rVV10 run on ScTaS4 (space group P2/m), +2.4% biaxial strain in the (100) plane finished: volume = 22.2 Å³ per atom
r2SCAN+U+rVV10 run on monoclinic MnH2F6 (space group C2/c, monoclinic) finished: volume = 10.6 Å³ per atom
PET-MAD-S 1.6 (machine-learned potential) run on hexagonal Ga4SrBa3Si4 (space group P-6m2, hexagonal), uniaxial strain ∥ [0001]: -0.75% finished: volume = 25.6 Å³ per atom
DFT-PBEsol run on orthorhombic InB4Sb5 (space group Imm2, orthorhombic) finished: volume = 20.3 Å³ per atom
DFT-PBEsol run on rhombohedral NiTi3S6 (space group R-3, rhombohedral), uniaxial strain ∥ [1-100]: -1.5% finished: volume = 15.9 Å³ per atom [measured: unstrained NiTi3S6 (R-3): volume 16.95 Å³/atom (diffraction)]
DFT (r2SCAN) run on tetragonal NbSiO4 (space group I41/amd, tetragonal) finished: volume = 10.7 Å³ per atom
HSE12s run on tetragonal SnSrNa2Te4 (space group I-42m, tetragonal) finished: volume = 32.5 Å³ per atom
DFT (r2SCAN) run on B2 RuV finished: volume = 13.3 Å³ per atom [measured: volume 13.50 Å³/atom (diffraction)]